Calculations on Li2NiCoO4 (space group No. 10) with r2SCAN+U yield a density of 4.97 g cm⁻³, a signed distance to the hull of all other phases (positive above) of 10 meV per atom and a D(EF) of 0.03 per eV per atom. With MACE-MPA-0 (machine-learned potential), we obtain for Fe4Co3Mn (space group No. 65) (remark: without LO-TO splitting) a highest phonon wavenumber at q = 0 (without LO–TO splitting) of 262 1/cm. With r2SCAN+rVV10, we obtain for tin(IV) sulfide (SnS2) (space group No. 72) a density of 3.49 g cm⁻³, a signed distance to the hull of all other phases (positive above) of 157 meV per atom and a crystal binding energy relative to isolated atoms of 3.57 eV per atom. In the lab, SnS2 (P-3m1) shows a density of 4.49 g/cm³ and a cohesive energy of 3.49 eV per atom (heats of formation). Calculations on K2Cu3Mn3O12 (space group No. 3) with r2SCAN+U (remark: the magnetic order is undecided) yield a magnetic moment of 0.20 μ_B/atom. With r2SCAN+rVV10, we obtain for Li2BaI4 (space group I422) a density of 4.30 g cm⁻³, a signed distance to the hull of all other phases (positive above) of 39 meV per atom and a crystal binding energy relative to isolated atoms of 3.25 eV per atom. With SevenNet-0 (machine-learned potential), we obtain for AgCuIn2 (space group No. 156) (remark: without LO-TO splitting) a highest phonon wavenumber at q = 0 (without LO–TO splitting) of 166 1/cm. Calculations on sodium magnesium hydride (NaMgH3) (space group No. 167) with DFT-r2SCAN yield a calculated band gap of 4.23 eV. With DFT-PBEsol, we obtain for α-gallium(III) oxide (space group No. 167) a hole conductivity effective mass (directional harmonic mean) of 1.374 m₀, an isotropic shear modulus μ (Hill approximation) of 94.91 GPa, an E_Hill of 248.8 GPa, an elastic modulus C11 of 383.2 GPa and an elastic modulus C12 of 175.9 GPa. Experimentally, Ga2O3 (R-3c) has a Young's modulus of 283.4 GPa (film, (0001) face, nanoindentation). Experimentally, Ga2O3 (β, C2/m) has a shear modulus of 88 GPa (298 K, Voigt average of measured single-crystal stiffnesses). With DFT-PBEsol, we obtain for TiNbCN (space group No. 109) a lowest ω_opt(Γ) (< 0 if imaginary) of 207.6 1/cm, a phonon-induced electrical resistivity parallel to the basal plane at 300 K of 15.64 micro-ohm cm, a phonon-limited resistivity along the c axis at 300 K of 38.97 micro-ohm cm, an electron-phonon coupling constant λ of 0.637 and an electronic mean free path ℓ at 300 K of 4.515 nm. Calculations on Zr2TiMoGa2 (space group No. 71) with r2SCAN with the coupling to phonons yield an electronic specific heat coefficient γ calculated with r2SCAN of 14.84 mJ/(mol K²). Calculations on ordered Mg0.75Zn0.25Te (space group No. 215) with PET-OMAD-S (machine-learned potential) yield an isotropic shear modulus μ (Hill approximation) of 13.03 GPa, an E_Hill of 35.02 GPa, a maximum phonon frequency at Γ (simulation cell) of 266.9 1/cm, a ΔE_mix vs. F-43m ZnTe and F-43m MgTe of 12.15 meV per atom, a νH of 0.344 and a polycrystalline longitudinal sound velocity of 3.605 km s⁻¹. Calculations on boron nitride (BN) (space group No. 38) with DFT-r2SCAN yield a ΔHf of -1.28 eV per atom. As measured, BN (phase not stated) has a formation enthalpy of -1.317 eV/atom (298 K). With r2SCAN+rVV10, we obtain for FeOCl·2H2O (space group No. 13) a ΔHf of -1.17 eV per atom. Calculations on Au on 1-plane MgSe on InP(110) with DFT-PBEsol yield a midgap state density (log10) of 13.66 per eV and cm², a work of separation (WoS) of 1.22 J/m^2 and a FLP factor S of 0.34. Calculations on CaMg2Sb2 (space group No. 164) ((0001) biaxial strain, ε = -0.5%) with DFT-PBEsol yield a lowest ω_opt(Γ) (< 0 if imaginary) of 78.05 1/cm, an orientation-averaged phonon thermal conductivity at 300 K of 5.192 W/(m K), a κ_lat ⊥ c at 300 K of 5.152 W/(m K), a lattice thermal conductivity κL along c at 300 K of 5.273 W/(m K) and an average κL at 300 K (isotopically pure) of 5.250 W/(m K). As measured, unstrained CaMg2Sb2 (P-3m1) has a thermal conductivity of 4.55 W/(m K) (polycrystal, 295 K, laser flash). With DFT-PBE, we obtain for B2 FeRh (space group Pm-3m) a lattice constant a of 3.006 Å, a density of 9.704 g cm⁻³ and a mean distance to the closest neighbouring atom of 2.603 Å. When FeRh (Pm-3m) is measured, a = 2.986 Å (295 K). Calculations on Al3BN4 (space group No. 6) with DFT-r2SCAN yield a density of 3.31 g cm⁻³, a signed distance to the hull of all other phases (positive above) of 231 meV per atom and a crystal binding energy relative to isolated atoms of 5.85 eV per atom. With DFT-r2SCAN, we obtain for Tl2BaI4 (space group Cmmm) a magnetic moment of 0.00 μ_B/atom. With PBEsol+DMFT at 600 K with a fixed double counting, paramagnetic, we obtain for SrCoH3 (space group No. 221) (double counting: fixed, kelvin: 600) a paramagnetic DMFT band gap of 0.3 eV, a maximum persistent local magnetic moment along one axis in the paramagnetic state (DMFT) of 1.4 Bohr magnetons and a maximum instantaneous local moment along a single axis (DMFT) of 1.67 Bohr magnetons. Calculations on CdCrO4 (space group Cmcm) with DFT-HSE06 yield a calculated Eg^dir of 3.50 eV. Calculations on Co3Pd (space group P63/mmc) with DFT-r2SCAN yield a density of 9.89 g cm⁻³, a signed distance to the hull of all other phases (positive above) of 24 meV per atom, a crystal binding energy relative to isolated atoms of 4.56 eV per atom and a D(EF) of 0.44 per eV per atom. With DFT-PBEsol, we obtain for antifluorite lithium sulphide (space group No. 225) a lattice constant a of 5.655 Å, a density of 1.687 g cm⁻³, a mean distance to the closest neighbouring atom of 2.449 Å, a minimum first-shell distance around Li of 2.449 Å and a distance from Li to its farthest first-shell neighbor of 2.449 Å. In the lab, it shows a = 5.71 Å (fluorite, X-ray diffraction) and a density of 1.66 g/cm³ (given as specific gravity). Calculations on LiGaGe2O6 (space group No. 146) with a calculation of effective masses (r2SCAN on HSE06's structure, without spin-orbit coupling) yield a smallest principal effective mass of holes of 2.82 m₀, an effective hole mass mh* along the direction of largest mass of 3.25 m₀, a splitting between the top two valence bands at the VBM of 0.15 eV, a smallest vertical gap to the next band up among states near the conduction band edge of 3.56 eV and a minimum energy spacing between the highest and second-highest valence bands near the band edge of 0.03 eV. With DFT-PBEsol, we obtain for rutile tungsten dioxide a lowest ω_opt(Γ) (< 0 if imaginary) of 135.5 1/cm. Calculations on KAlTe2 (space group No. 140) with DFT-r2SCAN yield a density of 4.08 g cm⁻³, a signed distance to the hull of all other phases (positive above) of -68 meV per atom and a crystal binding energy relative to isolated atoms of 3.21 eV per atom. Calculations on UPtAs (space group No. 12) with DFT-r2SCAN yield a magnetic moment of 0.96 μ_B/atom. Calculations on cristobalite-like boron phosphate ((001) biaxial strain, ε = +0.5%) with DFT-PBEsol yield an atomic volume of 10.7 Å^3/atom. In experiments on unstrained BPO4 (I-4), the volume is 10.38 Å³/atom (diffraction). With DFT-r2SCAN, we obtain for sodium hafnate (Na2HfO3) (space group No. 12) a magnetic moment of 0.00 μ_B/atom. With DFT-PBE, we obtain for HfSiC2 (space group No. 156) an elastic modulus C13 of 101.8 GPa, an elastic modulus C33 of 364.0 GPa, an elastic modulus C44 of 14.63 GPa and a νH of 0.367. Calculations on PbLa2Se4 (space group I-42d) with r2SCAN+rVV10 yield an εs of 43.5. Calculations on Li2HgCl4 (space group No. 121) with r2SCAN+rVV10 yield a maximum thickness-mode coupling k_t² for longitudinal bulk acoustic waves of 10.8 %, a largest d33 over all crystal orientations of 25.9 pC/N, a maximum longitudinal piezoelectric constant e33 of 0.43 C m⁻², a maximum e31,f of 0.51 C m⁻², a maximum longitudinal piezoelectric voltage coefficient of 361.2 mV m/N and a highest thin-film figure of merit for energy harvesting (e31,f²/ε) of 3.8 GPa. With DFT-r2SCAN, we obtain for LiTiIr2 (space group No. 225) a magnetic moment of 0.00 μ_B/atom.